DFT results

rhombohedral GaIn₂Pd₄Ca (space group R3̄m, #166) by r2SCAN → EFG Vzz (Ca) -1.24 ×10²¹ V/m², (Vxx − Vyy)/Vzz at the Ca site 0.00, magnitude of the Ca quadrupole coupling constant 1.23 MHz, frequency of the uppermost Ca NQR line 0.263 MHz, EFG Vzz (In) 10.3 ×10²¹ V/m², (Vxx − Vyy)/Vzz at the In site 0.00
monoclinic Al₂SrGeO₆ (space group C2/c, #15), holes by r²SCAN+SOC → S at carrier concentration 1e+18 cm⁻³ and T = 600 K 699 μV/K, S at carrier concentration 1e+19 cm⁻³ and T = 600 K 501 μV/K, S at carrier concentration 1e+20 cm⁻³ and T = 600 K 306 μV/K, S at carrier concentration 1e+21 cm⁻³ and T = 600 K 135 μV/K
double perovskite barium manganese tungstate by r²SCAN+U → average on-site force constant of Ba 100 N/m, average on-site force constant of Mn 126 N/m, average on-site force constant of W 592 N/m, average on-site force constant of O 180 N/m
monoclinic Co₆TiSi₅ (space group P2/m, #10), neutral silicon vacancy (V_Si) (12-fold site), calculated in a cell of 48 atoms by HSE06 → D(E) averaged from about 0.4 eV below to about 0.4 eV above EF 0.199 states/eV per atom, degree of spin polarisation around EF 40.38 %, maximum local spin moment 1.242 μB
tetragonal Co₄MnGe₆ (space group I4̄2m, #121) by PBEsol → majority-spin plasma energy 2.1 eV, majority-spin electronic density of states N_↑(EF) 0.13 per eV per atom, electron-phonon coupling strength in the majority-spin channel 0.28, transport e-ph coupling strength of majority-spin electrons 0.30, ωp for minority-spin electrons 1.9 eV, minority-spin DOS at EF 0.28 per eV per atom
orthorhombic Bi₂AlNa₃ (space group Ibam, #72) by r²SCAN+SOC → energy separation of the spin-split valence bands 0.00 meV, valence-band linear Rashba/Dresselhaus spin-splitting coefficient 0.00 eV Å, conduction band spin-splitting energy 0.00 meV, conduction-band spin-splitting coefficient α 0.00 eV Å
hexagonal AuCuCa₂As₂ (space group P6̄m2, #187) by r2SCAN → Im ε_inter at ħω = 0.5 eV 8.9, Im ε_inter at ħω = 0.75 eV 7.1, Im ε_inter at ħω = 1 eV 4.7, Im ε_inter at ħω = 1.25 eV 4.1, Im ε_inter at ħω = 1.5 eV 5.4, Im ε_inter at ħω = 2 eV 17
trigonal PdNa₂C₂ (space group P3̄m1, #164), conduction electrons by HSE06+SOC → peak thermoelectric power factor per relaxation time at 300 K 7.9 ×10¹⁰ W/(m K² s), peak thermoelectric power factor per relaxation time at 600 K 22 ×10¹⁰ W/(m K² s), peak thermoelectric power factor per relaxation time at 900 K 39 ×10¹⁰ W/(m K² s)
orthorhombic In₅CuRh₆ (space group Cmmm, #65), (010) surface plane by the study of adsorption in HSE06+D4 (starting from r²SCAN's structures) → HSE06-D4 Ead of H -0.69 eV, ΔE_ads(CO) at the HSE06-D4 level -2.33 eV, E_ads(H) − E_ads(CO) (HSE06+D4) 1.65 eV
triclinic C₁₈H₁₆N₂O₂S₂ (space group P1̄, #2) by r²SCAN+rVV10 → n(C 2p) per atom summed over filled states 2.7, centroid of the occupied C 2p PDOS (E_VBM = 0) -5.11 eV, n(H 1s) per atom summed over filled states 0.7, centroid of the occupied H 1s PDOS (E_VBM = 0) -5.79 eV, n(O 2p) per atom summed over filled states 4.4, centroid of the occupied O 2p PDOS (E_VBM = 0) -4.84 eV
tetragonal Mo₅B₂P (space group I4/mcm, #140) by r2SCAN → EFG Vzz (B) 0.50 ×10²¹ V/m², (Vxx − Vyy)/Vzz at the B site 0.38, magnitude of the B quadrupole coupling constant 0.487 MHz, frequency of the uppermost B NQR line 0.249 MHz, EFG Vzz (P) 3.10 ×10²¹ V/m², (Vxx − Vyy)/Vzz at the P site 0.00
rhombohedral TiKTe₂ (space group R3̄m, #166) by r²SCAN+rVV10 → ρ 4.78 g cm⁻³, crystal binding energy relative to isolated atoms 3.74 eV atom⁻¹
Cs2PoO3 (space group P321) by r²SCAN+rVV10 → avg. Bader vol. (Cs) 35.1 Å3, avg. Bader vol. (Po) 28.0 Å3, avg. Bader vol. (O) 19.1 Å3
monoclinic Pt₂Ca₂P (space group C2/c, #15) by r2SCAN → mean Bader effective charge QB of Ca 1.39 e, mean Bader effective charge QB of Pt -1.09 e, mean Bader effective charge QB of P -0.61 e
cubic Nb₄Ti₃Mg₂N₉ (space group Fm3̄m, #225) by r2SCAN → magnetic moment per atom 0.00 μB per atom
rhombohedral ZnNdPO (space group R3̄m, #166) by r2SCAN → enthalpy of formation -2.03 eV atom⁻¹
1T-ZrSe2 (space group P-3m1), Nb on Zr's site by r²SCAN+rVV10 with HSE06 band edges → ZPL position for hole capture by a center of charge 0 0.50 eV, lattice relaxation energy for hole capture by the 0 charge state 0.21 eV, free-to-bound emission peak (radiative hole capture, initial q = 0) 0.29 eV, PL band width W(300 K) for hole capture by the 0 state 0.25 eV
hexagonal Sn₅Pt₄ (space group P6₃/mmc, #194) by BEEF-vdW → ρ 11.41 g cm⁻³, energy above the convex hull of competing phases 14 meV atom⁻¹, electronic density of states at the Fermi level N(EF) 0.36 per eV per atom
cubic Cr₅InSe₈ (space group F4̄3m, #216) by HSE06 → calculated minimum direct band gap 1.04 eV
CrGeTe₃(0001) [R3̄]/Sb₂Te₃(0001) [R3̄m] by r²SCAN+rVV10 → ideal work of separation 0.261 J/m², shortest distance across the interface 3.86 angstrom, interface dipole -0.0482 eV
monoclinic TiCdSi₂O₇ (space group C2, #5) by G0W0+BSE → lowest direct exciton binding energy 1.046 eV, lowest dipole-allowed exciton energy 4.737 eV, strong optical absorption onset E_onset at 10 μm⁻¹ 4.925 eV, optical reflectivity at a wavelength of 589 nm 10.42 %, optical constant n at 589 nm 1.954
ilmenite-type potassium metaantimonate by r2SCAN → E_above_hull 6 meV atom⁻¹, crystal binding energy relative to isolated atoms 4.16 eV atom⁻¹, ρ 4.50 g cm⁻³, spin-orbit-corrected formation energy per atom -1.773 eV atom⁻¹
Ra2MnGe2O7 (space group P-421m) by r²SCAN+U → magnetic moment per atom 0.00 μB per atom
monoclinic CrCaF₅ (space group C2/c, #15) by r²SCAN+U → magnetic moment per atom 0.00 μB per atom
Cu(001) on Nb2O5(111) (B-type pentoxide structure) by r²SCAN+rVV10 (remark: this method failed a lab check: a work of adhesion's change between two substrates) → ideal work of separation 1.10 J/m², work of adhesion (capped at twice the metal surface energy) 1.10 J/m², Young–Dupré contact angle 117 degrees
triclinic NiP₂F₁₂ (space group P1̄, #2) by r²SCAN+U+rVV10 → elastic constant C24 0.5 GPa, elastic constant C25 1.8 GPa, elastic constant C26 2.0 GPa, elastic constant C34 -0.5 GPa, elastic constant C35 -3.3 GPa, elastic constant C36 3.7 GPa
C5H12CdCl3N (space group Cc) by r²SCAN+rVV10 and r²SCAN → frequency ω of the strongest infrared-active mode 3308 cm-1, intensity of the strongest IR band 955 km/mol, total IR intensity 3487 km/mol, highest polar LO phonon frequency 3355 cm-1
YAlHfTaOx glass (Y:Al:Hf:Ta = 40:30:17:13) by r²SCAN with HSE06's shift (remark: a learned potential made the glass) → calculated optical band gap Eg from the Tauc plot 5.163 eV, index of refraction (n) for 633 nm light 1.969
Ti6RuTe2 (space group P-62m) by r2SCAN → ħω_p (intraband, unscreened) 3.16 eV, lowest unscreened intraband plasma energy over electric-field directions 1.91 eV, lowest bulk plasmon energy 17.84 eV, Q_LSP (−ε′/ε″) at 633 nm 0.05, percentage of solar radiation absorbed by an opaque slab 42 %, light transmittance τv of a 10 nm layer 22 %
orthorhombic PdBaSi₂ (space group Cmcm, #63) by r2SCAN → small-sphere absorption in water over the 400–700 nm range 22 μm²/μm³, small-sphere absorption in water over the 700–1350 nm range 8.8 μm²/μm³
orthorhombic Cu₂Tm₂O₅ (space group Pna2₁, #33) by r2SCAN → volume per atom 12.5 Å3/atom; vs expt.: volume 12.75 Å³/atom (diffraction)
tetragonal AlCrHf₂ (space group P4/mmm, #123) by r2SCAN → enthalpy of formation -0.14 eV atom⁻¹